When orthorhombic Cu<sub>2</sub>MgSiS<sub>4</sub> (Pmn2<sub>1</sub>, #31) (r2SCAN-optimized structure) is calculated with LC-ωPBE, the calculated direct band gap is 8.06 eV. In experiments on Cu2MgSiS4 (Pmn21), the optical gap is 3.2 eV (at an unstated temperature, by diffuse reflectance). We ran HSE on rhombohedral ZnGe<sub>4</sub>Se<sub>5</sub> (R3m, #160) and found that its calculated direct band gap is 1.39 eV and its calculated band gap including spin-orbit coupling is 0.89 eV. We ran HSE on monoclinic CuGaW<sub>2</sub>O<sub>8</sub> (P2/c, #13) and found that its calculated direct band gap is 2.04 eV, its calculated band gap including spin-orbit coupling is 1.99 eV, its theoretical density is 7.87 g/cm³ and its formation energy ΔE<sub>cp</sub> relative to the most competing phases is 53 meV/atom. We ran HSE on rhombohedral KNa<sub>2</sub>YCl<sub>6</sub> (R3, #146) and found that its calculated direct band gap is 6.84 eV and its calculated band gap including spin-orbit coupling is 6.81 eV. When monoclinic Ra<sub>2</sub>AcTaO<sub>6</sub> (C2/m, #12) is calculated with HSE, the calculated direct band gap is 5.12 eV, the calculated band gap including spin-orbit coupling is 4.93 eV and the calculated E<sub>g</sub>^dir (with SOC) is 4.95 eV. When Ra2NpS6 (P42/nmc) is calculated with HSE, the calculated direct band gap is 2.21 eV. When monoclinic GaGe<sub>2</sub>Si<sub>4</sub>As (C2/m, #12) is calculated with HSE, the calculated direct band gap is 0.69 eV. When CaAg2NiF6 (Pmmn) is calculated with HSE, the calculated direct band gap is 3.59 eV. When CaLaTi2O6 (Pc) is calculated with HSE, the calculated direct band gap is 1.30 eV. When trigonal Ag<sub>6</sub>Br<sub>5</sub>F (P3m1, #156) is calculated with HSE, the calculated direct band gap is 1.75 eV and the calculated band gap including spin-orbit coupling is 1.70 eV. When Lu3Mg2AlTi2O12 (I41/acd) is calculated with HSE, the calculated direct band gap is 4.89 eV. When rock-salt SrSe (Fm-3m) is calculated with HSE, the calculated direct band gap is 3.73 eV. In experiments on it, the smallest direct gap is 4.47 eV (NaCl structure, 2 K, at X). We ran HSE on tetragonal SiC (P4<sub>2</sub>/mnm, #136) and found that its calculated direct band gap is 3.83 eV and its calculated band gap including spin-orbit coupling is 2.96 eV. As measured, SiC (3C, F-43m) has a smallest direct gap of 6.0 eV (298 K). As measured, SiC (6H, P63mc) has a band gap of 3.0 eV (UV-Vis-NIR transmission). We ran r²SCAN+rVV10 on monoclinic C<sub>7</sub>H<sub>15</sub>BrN<sub>2</sub>O (P2<sub>1</sub>, #4) and found that its calculated direct band gap is 5.33 eV. We ran HSE on tetragonal Sr<sub>3</sub>GaHO<sub>4</sub> (I4/mcm, #140) and found that its calculated direct band gap is 5.73 eV and its calculated band gap including spin-orbit coupling is 5.73 eV. We ran r²SCAN+rVV10 on monoclinic ordered Rb<sub>1.5</sub>Li<sub>0.5</sub>ThS<sub>3</sub> (C2/m, #12) and found that its calculated direct band gap is 3.26 eV and its calculated band gap including spin-orbit coupling is 3.19 eV. When orthorhombic MgGe<sub>2</sub>Te<sub>3</sub> (Immm, #71) is calculated with r²SCAN+rVV10, the calculated direct band gap is 0.72 eV and the calculated band gap including spin-orbit coupling is 0.23 eV. We ran HSE on orthorhombic MgB<sub>7</sub> (Imma, #74) and found that its calculated direct band gap is 2.48 eV. When CsRb2Ho(PO4)2 (P-3m1) is calculated with HSE (remark: 4f levels left out), the calculated direct band gap is 6.93 eV. We ran PBE0 on tetragonal HgCl (I4/mmm, #139) and found that its calculated direct band gap is 5.00 eV. When monoclinic Li<sub>2</sub>BeSiS<sub>4</sub> (Pc, #7) is calculated with HSE, the calculated direct band gap is 4.81 eV. We ran r²SCAN on zinc-blende CdTe (F-43m) and found that its calculated direct band gap is 1.16 eV. When it is measured, the band gap is 1.44 eV (cubic, direct). When HgCdSeS (R3m) is calculated with r²SCAN+rVV10, the calculated direct band gap is 0.17 eV and the calculated band gap including spin-orbit coupling is 0.09 eV. When perrierite-type Sr<sub>4</sub>Ti<sub>5</sub>Si<sub>4</sub>O<sub>22</sub> (C2/m, #12) is calculated with GW (G0W0@r²SCAN), the calculated direct band gap is 4.51 eV, the Z(VBM) is 0.75, the QP weight at the CBM is 0.76, the calculated band gap including spin-orbit coupling is 4.50 eV and the calculated E<sub>g</sub>^dir (with SOC) is 4.51 eV. We ran HSE on Na3Sc3VO8 (R-3m) and found that its calculated direct band gap is 3.08 eV. We ran HSE on tetragonal Be<sub>2</sub>Si<sub>3</sub>C<sub>4</sub> (P-42m, #111) and found that its calculated direct band gap is 2.25 eV, its theoretical density is 3.03 g/cm³ and its formation energy ΔE<sub>cp</sub> relative to the most competing phases is 239 meV/atom. When YInN2 (P3m1) is calculated with HSE, the calculated direct band gap is 1.92 eV and the calculated band gap including spin-orbit coupling is 1.90 eV. We ran HSE on monoclinic CsAgYBr<sub>6</sub> (C2, #5) and found that its calculated direct band gap is 1.29 eV. We ran HSE06+D3 on hexagonal K<sub>2</sub>ReH<sub>9</sub> (P-62m, #189) and found that its calculated direct band gap is 6.53 eV. When tetragonal Fr<sub>2</sub>RbH<sub>3</sub> (I4/mmm, #139) is calculated with HSE, the calculated direct band gap is 3.02 eV, the calculated band gap including spin-orbit coupling is 2.98 eV and the calculated E<sub>g</sub>^dir (with SOC) is 2.98 eV. We ran HSE on monoclinic Pb<sub>3</sub>TiO<sub>5</sub> (P2<sub>1</sub>, #4) and found that its calculated direct band gap is 3.81 eV, its calculated band gap including spin-orbit coupling is 3.39 eV and its calculated E<sub>g</sub>^dir (with SOC) is 3.61 eV. When tetragonal K<sub>2</sub>MgSnO<sub>4</sub> (I-4, #82) is calculated with HSE, the calculated direct band gap is 4.46 eV, the theoretical density is 3.46 g/cm³ and the formation energy ΔE<sub>cp</sub> relative to the most competing phases is 32 meV/atom.